Simulation summary

Within r2SCAN+U shifted to the HSE06 gap, K3Sc3MoO8 (C2/m) is found to have a calculated onset–gap separation (E_onset − E_gap) of 1.68 eV, a direct optical absorption onset E_onset at 10 μm⁻¹ of 4.20 eV, a direct absorption coefficient at 589 nm of 0.085 per μm and a limiting efficiency of a 0.5-micrometre-thick solar cell based on the direct absorption spectrum of 1.8 %.
Within r2SCAN with HSE06 band edges, an O_P center in pseudocubic Si3P4 (No. 215) is found to have an E_ZPL (hole capture, initial charge 0) of 0.64 eV, a Franck–Condon shift for hole capture at charge 0 of 0.24 eV, an average phonon energy for hole capture in charge state 0 of 27 meV, a lower limit of the Huang-Rhys parameter for hole capture at q = 0 of 8.7, a classical NMP hole-capture barrier (initial charge state 0) of 0.17 eV and a luminescence peak if a centre of charge 0 captures a hole radiatively of 0.41 eV.
When CaNi2As2 (I4/mmm) is measured, the band gap is 0 eV (a metal, no gap). Within DFT-r2SCAN, CaNi2As2 (No. 139) is found to have a calculated VBM–CBM gap of 0.00 eV.
neodymium indate perovskite was studied in DFT-r2SCAN, where its D_calc equals 7.46 g/cm3 and its decomposition energy (negative if stable) equals -20 meV atom⁻¹.
Within r2SCAN with spin–orbit coupling, YAg3Se3 (R-3) is found to have a r2SCAN band gap with spin-orbit coupling of 1.03 eV.
ThU8O18 (P-1) was studied in r2SCAN+U, where its average Th Bader charge equals 2.77 e, its average U Bader charge equals 2.63 e and its average O Bader charge equals -1.32 e.
Within PET-OMAD-S (machine-learned potential), LiZn4As3 (No. 166) is found to have a formation energy from the elements of -0.23 eV per atom.
Within r2SCAN+U, CdMnPuO6 (No. 163) is found to have a Vzz(Cd) of -1.38 ×10²¹ V/m², a ηQ(Cd) of 0.00, a Vzz(Mn) of -0.68 ×10²¹ V/m², a ηQ(Mn) of 0.00, a magnitude of the Mn quadrupole coupling constant of 5.44 MHz and a highest zero-field quadrupole resonance frequency of the Mn nuclei of 1.63 MHz.